Calculated properties

Within PET-MAD-S 1.6 (machine-learned potential), fcc Ca (space group Fm-3m) is found to have a bulk modulus B of 18 GPa. In the lab, Ca (Fm-3m) shows a bulk modulus of 17.5 GPa (298 K).
Within DFT-PBEsol, L10 AuCu (space group P4/mmm) is found to have a bulk modulus B of 171 GPa. As measured, AuCu (alloy, Fm-3m) has a bulk modulus of 163 GPa ((C11+2C12)/3 from measured elastic constants).
Within DFT-r2SCAN, ScNiGe (space group No. 194) is found to have a bulk modulus B of 124 GPa.
Within RPBE, CsCl-type RuAl is found to have a bulk modulus B of 193 GPa. As measured, it has a bulk modulus of 208 GPa (polycrystal, experimental column of Table 8).
Within DFT-PBE, OsS₂ (space group No. 58) is found to have a bulk modulus B of 167 GPa.
Cs₂NiO₂ (space group No. 139) was studied in r2SCAN+rVV10, where its bulk modulus B equals 29 GPa.
antiperovskite Ti₃AlN was studied in DFT-PBE, where its bulk modulus B equals 163 GPa.
FeSb₂ (space group No. 58) was studied in r2SCAN+rVV10, where its bulk modulus B equals 87 GPa. In the lab, it shows a bulk modulus of 84 GPa (orthorhombic marcasite-type, high-pressure compression experiment).
CaIrSb (space group No. 62) was studied in DFT-r2SCAN, where its bulk modulus B equals 106 GPa.
Within PET-OMAD-S (machine-learned potential), TlInS2-II (space group R-3m) is found to have a bulk modulus B of 53 GPa.
Ga₂Cu (space group No. 164) was studied in DFT-PBEsol, where its bulk modulus B equals 93 GPa.
TiWC (space group I-4m2) was studied in DFT-PBEsol, where its bulk modulus B equals 231 GPa.
Hf₂ZrTiN₄ (space group No. 139) was studied in PET-OMat-S (machine-learned potential), where its bulk modulus B equals 252 GPa.
Within rev-vdW-DF2, LiRhIn2 (space group Fm-3m) is found to have a bulk modulus B of 91 GPa.
In₂BAsSb₂ (space group No. 119) was studied in DFT-PBEsol, where its bulk modulus B equals 60 GPa.
Within DFT-PBEsol, PbSi₃C₄ (space group No. 215) is found to have a bulk modulus B of 188 GPa.
Li₃AgCl₄ (space group No. 221) was studied in DFT-PBEsol, where its bulk modulus B equals 41 GPa.
Within r2SCAN+rVV10, KBS₂ (space group No. 15) is found to have a bulk modulus B of 27 GPa.
half-Heusler HfPtGe (space group No. 216) was studied in MACE-MPA-0 (machine-learned potential), where its bulk modulus B equals 164 GPa.
ordered Mg₀.₅Zn₀.₅O (space group No. 187) ((0001) biaxial strain, ε = -1%) was studied in DFT-PBEsol, where its bulk modulus B equals 150 GPa.
ordered Al₀.₅Ga₀.₅N (space group No. 8) was studied in PET-OMAD-S (machine-learned potential), where its bulk modulus B equals 189 GPa.
Within DFT-r2SCAN, WGeSi (space group No. 107) is found to have a bulk modulus B of 210 GPa.
Within MACE-MPA-0 (machine-learned potential), La₂ScGaO₆ (space group No. 14) (same cell size and shape as La₂ScInO₆) is found to have a bulk modulus B of 102 GPa.
B2 RuGa (space group No. 221) was studied in DFT-PBE, where its bulk modulus B equals 204 GPa.
Within DFT-PBE, GdTiSi (space group No. 129) is found to have a bulk modulus B of 83 GPa.
ScTiRu₂ (space group No. 123) was studied in PET-OMAD-S (machine-learned potential), where its bulk modulus B equals 172 GPa.
GeC (space group No. 166) ((0001) biaxial strain, ε = +2.4%) was studied in DFT-PBEsol, where its bulk modulus B equals 133 GPa.
Within DFT-PBEsol, W3Mo (space group P4/mmm) is found to have a bulk modulus B of 313 GPa.
Within DFT-PBEsol, SiC₇ (space group No. 215) is found to have a bulk modulus B of 349 GPa.
Within PET-OMAD-S (machine-learned potential), HfSiC2 (space group P-4m2) is found to have a bulk modulus B of 175 GPa.
LiLa₂AuO₆ (space group No. 14) was studied in DFT-r2SCAN, where its bulk modulus B equals 104 GPa.
ordered CuBr₀.₂₅Cl₀.₇₅ (space group No. 215) was studied in PET-OMAD-S (machine-learned potential), where its bulk modulus B equals 61 GPa.